First-principles data

Cs3NbSe4 (space group #62) / r2SCAN+rVV10 shifted to the HSE06 gap / direct absorption edge (α = 1 μm⁻¹): 3.06 eV / theoretical offset of the absorption onset above the band gap: 0.11 eV / direct absorption edge (α = 10 μm⁻¹): 3.21 eV / α_dir(589 nm): 0.00 per μm / ideal solar conversion efficiency of a 0.5 micron thick PV cell without phonon-assisted absorption: 3.8 %
Mg2Ir2B (space group #65) / r2SCAN / ε2^inter(0.5 eV): 15 / ε2^inter(0.75 eV): 18 / ε2^inter(1 eV): 9.5 / ε2^inter(1.25 eV): 13 / ε2^inter(1.5 eV): 15 / ε2^inter(2 eV): 13
Ba2Ge (space group #62), temp. 300 K / r2SCAN / lattice thermal conductivity along the a axis within a single 100 nm grain: 0.65 W/(m·K) / phonon thermal conductivity in the b direction inside one 100 nm grain: 0.68 W/(m·K) / κL along c in a single 100 nm grain: 0.66 W/(m·K)
Sc5Rh4Ga (space group #123) / r2SCAN / per-atom electron population of the occupied Sc(3d) states: 1.8 / DOS-weighted average of E − EF over occupied Sc 3d states: -2.60 eV / per-atom electron population of the occupied Rh(4d) states: 8.4 / DOS-weighted average of E − EF over occupied Rh 4d states: -2.97 eV / per-atom electron population of the occupied Ga(4s) states: 1.2 / DOS-weighted average of E − EF over occupied Ga 4s states: -6.68 eV
Sr3HoRhO6 (space group #167) / r2SCAN / electron Fröhlich parameter αe: 5.62 / mean LO phonon frequency ωLO: 52 meV
YPt2B (space group #180) / r2SCAN / resistivity × MFP, worst axis: 80.8 ×10⁻¹⁶ Ω m²
MnGaAl3 (space group #74) / r2SCAN / largest spin magnetic moment in an atom-centered sphere: 2.29 μ_B
Nb3W(101) slab (space group #51) / r2SCAN / surface energy per unit area: 2.8 J/m2
BiSnTaO6 (space group #163) / r2SCAN / shear modulus: 64.8 GPa / elastic modulus (E): 169 GPa / transverse contraction ratio: 0.31 / calculated density: 8.15 g/cm³ / inverse volume compressibility: 137 GPa / elastic anisotropy index Aᵁ: 0.65
Ag3ZrBr7 (space group #8) / HSE06 / theoretical direct band gap: 3.05 eV / theoretical band gap including spin-orbit coupling: 2.95 eV
Na2S5 (space group #62) / r2SCAN / mean phonon frequency ⟨ω⟩ for Na atoms: 142 cm⁻¹ / mean phonon frequency ⟨ω⟩ for S atoms: 221 cm⁻¹
BaAg2S2 (space group #164), Ba 3d core level, reference: barium, in space group 229 / r2SCAN / binding energy with respect to the top of the valence band: 779.27 eV / shift in binding energy: -1.23 eV / initial-state BE shift: -2.51 eV / screening contribution to the core-level shift: 1.27 eV
Li4Sr3Si2N6 (space group #12), pH: 7 / a Pourbaix diagram (r2SCAN, with tabulated energies of ions and oxides) / ΔG_pbx (pH 7, 1.23 V): 3.25 eV atom⁻¹ / mole fraction of constituent elements other than O and H leached or evolved as gas at 1.23 V, pH 7: 100 % / volume of O-bearing solid corrosion products normalized to the volume of material consumed (pH 7, 1.23 V): 0.0
MnSO4 (space group Cmcm) / r2SCAN+U / vibrational Helmholtz free energy at 50 K: 90 meV per atom / vibrational Helmholtz free energy at 100 K: 88 meV per atom / vibrational Helmholtz free energy at 200 K: 79 meV per atom / vibrational Helmholtz free energy at 298 K: 64 meV per atom / vibrational Helmholtz free energy at 600 K: -15 meV per atom / vibrational Helmholtz free energy at 1000 K: -172 meV per atom
FrSr2AtO6 (space group #146) / r2SCAN + SOC / hole-band spin splitting: 46 meV / conduction-band spin splitting: 3 meV / spin-splitting coefficient αCB: 0.12 eV Å
Na2VCl4 (space group #65) / HSE06 / theoretical band-gap energy: 4.5 eV
Ga3PSe3 (space group #31), temp. 600 K / r2SCAN / lattice thermal conductivity along the a axis within a single 100 nm grain: 4.2 W/(m·K) / phonon thermal conductivity in the b direction inside one 100 nm grain: 1.3 W/(m·K) / κL along c in a single 100 nm grain: 1.8 W/(m·K)
SrVO3Cl (space group #62) / r2SCAN / average electron effective mass: 3.60 mₑ
ordered Hf0.5Zr2.5Rh2Cu (space group #107), +4.5% equibiaxial strain in (110), other strain components zero / LDA / density of states N(E) averaged over approximately EF ± 0.4 eV: 0.960 states/eV per atom
amorphous Al53Si42Ti5 oxide / a learned potential / mass density (ρ): 2.563 g/cm³ / number of atoms per unit volume: 75.060 atoms/nm³ / mean cation co-ordination number: 4.210
Ba2CoPdN (space group #123) / PBEsol+DMFT / largest paramagnetic-state d-shell local moment at long times: 1.637 μ_B / maximum equal-time d-shell moment: 1.988 μ_B
Pb2SnSSe2 (space group #44) / HISS / theoretical minimum direct band gap: 0.493 eV / harmonic mean of the directional hole effective masses: 0.107 mₑ
TiTaMo2 (space group P4/mmm) / r2SCAN (remark: metallic, and in good metals electrons carry most of the heat) / bulk modulus divided by modulus of rigidity: 6.55 / longitudinal sound velocity vL: 4.83 km/s / transverse sound velocity: 1.72 km/s / mean sound speed: 1.95 km/s / Debye characteristic temperature: 230 K / κ_min: 0.72 W/(m·K)
C15H10CsNO5 (space group #4) / HSE06 / theoretical band-gap energy: 3.1 eV
La5Ni6 (space group Cmmm) / r2SCAN / ΔEf: -0.3 eV atom⁻¹
CdBeTe2 (space group #26) / r2SCAN+rVV10 / elastic constant C11: 78.0 GPa / elastic constant C12: 35.0 GPa / elastic constant C13: 25.4 GPa / elastic constant C22: 87.6 GPa / elastic constant C23: 32.4 GPa / elastic constant C33: 102 GPa
Sr2TeCl2 (space group #164) / GLLB-SC (remark: doubtful) / harmonic mean of the directional hole effective masses: 0.923 mₑ
CaAgZn5 (space group #62) / r2SCAN / per-atom electron population of the occupied Ag(4d) states: 9.9 / DOS-weighted average of E − EF over occupied Ag 4d states: -5.05 eV / per-atom electron population of the occupied Zn(3d) states: 10 / DOS-weighted average of E − EF over occupied Zn 3d states: -7.64 eV
RbPaSe2 (space group #166) / r2SCAN+rVV10 / largest spin magnetic moment in an atom-centered sphere: 1.36 μ_B
Ag2ZnF5 (space group #9) / r2SCAN / effective density of states for holes at room temperature: 6.3e+20 cm^-3 / energy separation to the next valence band of the same spin: 0.00 eV / E_VBM − E_VBM(opposite spin): 0.19 eV
La4IrIn3 (space group #123) / r2SCAN / average La Bader charge: 1.23 e / average Ir Bader charge: -1.72 e / average In Bader charge: -1.07 e
Sr3P6O6N8 (space group #147), C_N center, 2d (1/3, 2/3, z) with z = 0.58 / r2SCAN with HSE06 band edges (remark: further charges may be stable) / emission linewidth at room temperature for electron capture by the 0 charge state: 0.78 eV